La₄PS₃ (space group I4/mmm, no. 139) by r²SCAN+rVV10 => states at the Fermi level per eV per atom of its element (La 5d) 0.66, states at the Fermi level per eV per atom of its element (La 4f) 0.15, states at the Fermi level per eV per atom of its element (P 3p) 0.094, states at the Fermi level per eV per atom of its element (S 3p) 0.053
uranium iridium silicide UIrSi (space group Pnma, no. 62) by r²SCAN => states at Fermi level with spin-orbit coupling 0.42 per eV per atom
indium aluminum oxide InAlO₃ (space group Pnma, no. 62) by r²SCAN => nearest neighbours (Al–O) 1.91 Å, nearest neighbours (In–O) 2.12 Å
intermetallic ZrFeCoSn (space group F4̄3m, no. 216) by r²SCAN => states at the Fermi level 0.34 per eV per atom
ZnCd₄S₂Se₃ (space group Imm2, no. 44) by r²SCAN => formation energy -0.80 eV per atom
SnV4O12 (space group C2), holes by r²SCAN + SOC (remark: The holes are so heavy that they may hop rather than move in bands, which the calculation assumes) => Seebeck coefficient at 300 K (doping 1e+18 per cm³) 721 μV/K, Seebeck coefficient at 300 K (doping 1e+19 per cm³) 523 μV/K, Seebeck coefficient at 300 K (doping 1e+20 per cm³) 326 μV/K, Seebeck coefficient at 300 K (doping 1e+21 per cm³) 139 μV/K
AgTiS₂O₈ (space group C2/m, no. 12) by r²SCAN+U => Curie Weiss temperature -1.3 K
GaH₆B (space group C2/c, no. 15) by r²SCAN+rVV10 => mean Bader charge (Ga) 1.26 e, mean Bader charge (B) 1.79 e, mean Bader charge (H) -0.51 e
magnesium cerium palladium phosphide MgCePd₂P₂ (space group P3̄m1, no. 164) by HSE06 => formation energy -1.17 eV per atom
Ir₂RhCo₂Ca₂B₄ (space group Fmmm, no. 69) by r²SCAN => interband ε2 (3 eV) 11, interband ε2 (5 eV) 6.7
GdSb₅O₁₂ (space group R3̄m, no. 166) by HSE06 => calculated least direct gap 4.93 eV, calculated band gap with spin-orbit coupling 4.57 eV
layered perovskite Nb₂Sr₂O₇ (space group Cmc2₁, no. 36) by r²SCANh => calculated least direct gap 4.24 eV, calculated band gap with spin-orbit coupling 4.05 eV, density 5.18 g/cm³, energy above competing phases -10 meV/atom [experiment: band gap 3.9 eV (layered perovskite), optical gap 3.87 eV (at an unstated temperature, by diffuse reflectance, on a powder), density 5.1 g/cm³ (X-ray density)]
intermetallic Ni₄Zn₃ (space group R3̄, no. 148) by r²SCAN (remark: elastically unstable) => elastic constant (C11) 297 GPa, elastic constant (C12) 146 GPa, elastic constant (C13) 91.9 GPa, elastic constant (C33) 347 GPa, elastic constant (C44) 30.0 GPa, elastic constant (C14) -38.1 GPa
cesium rubidium thallium iodide CsRbTl₂I₈ (space group I4̄, no. 82) by r²SCAN+rVV10 => energy above hull 57 meV/atom, cohesive energy 2.30 eV/atom, density 4.74 g/cm³, formation energy with spin-orbit coupling -0.796 eV/atom
magnesium aluminum oxide Mg₇Al₂₂O₄₀ (space group Cm, no. 8) by r²SCAN => electron Frohlich coupling 2.33, electron polaron binding 237 meV, electron polaron mass 1.2 m_e, hole Frohlich coupling 7.23, mean longitudinal polar phonon 98 meV
intermetallic Hf₂MnAl (space group P4/mmm, no. 123) by r²SCAN => states at Fermi level with spin-orbit coupling 0.22 per eV per atom, cohesive energy with spin-orbit coupling 4.96 eV/atom